First-principles data

HISS+SOC run on Au2Bi2O2SSe (P4mm), on the lattice of Ag2Bi2O2SSe finished: computed minimum direct band gap = 1.203 eV
r2SCANh run on trigonal ordered Sc0.5In0.25Al0.25N (P3m1) finished: computed minimum direct band gap = 2.845 eV
r²SCAN run on monoclinic Al10In2AsP7Sb4 (Cm), lattice parameters set to Ga2Al10AsP7Sb4 values finished: computed minimum direct band gap = 0.447 eV
HSEsol+SOC run on monoclinic ordered CdS0.75Te0.25 (Cm) finished: computed minimum direct band gap = 1.130 eV, harmonic mean of the directional hole effective masses = 0.323 m0, Hill shear modulus = 17.19 GPa, Hill-averaged Young's modulus = 46.89 GPa, Poisson's ratio (Hill) = 0.364, longitudinal sound velocity v_l (polycrystalline) = 3.916 km s⁻¹
HSE06+D3 run on Hf2ZrTiSe8 (C2/m) finished: computed minimum direct band gap = 0.722 eV
TASK run on orthorhombic BaSi6N8O (Imm2), pressurized to 6 GPa finished: computed minimum direct band gap = 6.051 eV
r2SCANh run on ceria (CeO2) (Fm-3m), +4.5% shear, axes [001] and [110] finished: computed minimum direct band gap = 3.215 eV; vs expt.: unstrained CeO2 (cubic fluorite, Fm-3m): smallest direct gap 3.27 eV (powder, UV-vis absorption)
SCAN run on tetragonal cesium silver chloride (Cs2AgCl7) (I4/mmm), uniaxially strained by +2.4% along [001] finished: computed minimum direct band gap = 1.169 eV
HSE06 run on Mg2HgSSe2 (Cmc21) finished: computed minimum direct band gap = 2.530 eV, harmonic mean of the directional hole effective masses = 0.500 m0
HSEsol run on TiPt2S3Se3 (P3m1) finished: computed minimum direct band gap = 0.897 eV
PBE0 run on BrCl (Cmcm) finished: computed minimum direct band gap = 4.056 eV
PBEsol+D3(BJ) run on cubic cesium potassium lanthanum fluoride (Cs2KLaF6) (Fm-3m) finished: computed minimum direct band gap = 6.037 eV